Simulation summary

formula & symmetry & case & method & remark & result & observed \\
\hline
CuWO4 & P-1 & - & r²SCAN & without LO-TO splitting & highest zone-center phonon 954 cm-1 & highest zone-centre phonon 906 cm⁻¹ (single crystal, Raman scattering) \\
Pd3Zn7 & C2/m, monoclinic & - & r²SCAN & - & bulk modulus 133 GPa & - \\
Ca6N3HCl2 & P-3m1 & - & r²SCAN & - & electron effective mass 1.00 m_e & - \\
Cu3SeCl2 & Cc, monoclinic & - & r²SCAN & - & nearest neighbours (Cu–Se) 2.29 Å; nearest neighbours (Cu–Cl) 2.34 Å & - \\
Bi2SnTe4 & Cmcm, orthorhombic & - & r²SCAN+rVV10 & - & field gradient Vzz (Bi) 3.28 ×10²¹ V/m²; field gradient's asymmetry (Bi) 0.68; quadrupole coupling size (Bi) 33.4 MHz; highest NQR line (Bi) 5.36 MHz; field gradient Vzz (Sn) 21.4 ×10²¹ V/m²; field gradient's asymmetry (Sn) 0.19 & - \\
RhPdGa2 & P4/mmm, tetragonal & - & r²SCAN & - & interband ε2 (3 eV) 13; interband ε2 (5 eV) 7.0 & - \\
Pd9PtAu2 & P4/mmm, tetragonal & - & r²SCAN & - & magnetic moment 0.24 μB/atom & - \\
melt-quenched amorphous hafnium titanium silicon aluminum oxide (Hf0.42Ti0.24Si0.19Al0.15O1.925) & - & - & r²SCAN+rVV10 & a learned potential made the glass & density 5.93 g/cm³ & - \\
Y3VO6 & R3, rhombohedral & - & r²SCAN & - & volume 13.2 Å³/atom & - \\
LaRh2O6 & P-31m, trigonal & - & r²SCAN & - & field gradient Vzz (La) -7.04 ×10²¹ V/m²; field gradient's asymmetry (La) 0.00; quadrupole coupling size (La) 35.0 MHz; highest NQR line (La) 7.51 MHz; field gradient Vzz (Rh) 0.99 ×10²¹ V/m²; field gradient's asymmetry (Rh) 0.00 & - \\
Cs2ThPuS4 & P2/m, monoclinic & - & r²SCAN+rVV10 & - & sizes of spin moments (with spin-orbit coupling, Pu) 4.86 μB & - \\
PtSSe & - & I substitutional on Se (ISe) in a sheet, 1 out of 12 & r²SCAN+SOC & doubtful & work function 5.21 eV & - \\
K2LaCl5 & Pnma, orthorhombic & - & r²SCAN+rVV10 & - & mean Bader charge (K) 0.86 e; mean Bader charge (La) 2.12 e; mean Bader charge (Cl) -0.77 e & - \\
TeF4 & P2_12_12_1, orthorhombic & - & r²SCAN+rVV10 & - & nearest neighbours (Te–F) 1.87 Å & - \\
Y2Pt4GeSi3 & P-4m2 & - & r²SCAN & - & field gradient Vzz (Y) 2.71 ×10²¹ V/m²; field gradient's asymmetry (Y) 0.21; field gradient Vzz (Ge) -6.27 ×10²¹ V/m²; field gradient's asymmetry (Ge) 0.00; quadrupole coupling size (Ge) 29.7 MHz; highest NQR line (Ge) 4.95 MHz & - \\
trirutile MgTa2O6 & - & W substitutional on Ta (WTa) & HSE06 & - & transition level above valence band (+1/0) 3.09 eV; transition level below conduction band (+1/0) 1.32 eV; transition level above valence band (0/-1) 3.79 eV; transition level below conduction band (0/-1) 0.62 eV; transition level above valence band (-1/-2) 3.93 eV; transition level below conduction band (-1/-2) 0.47 eV & - \\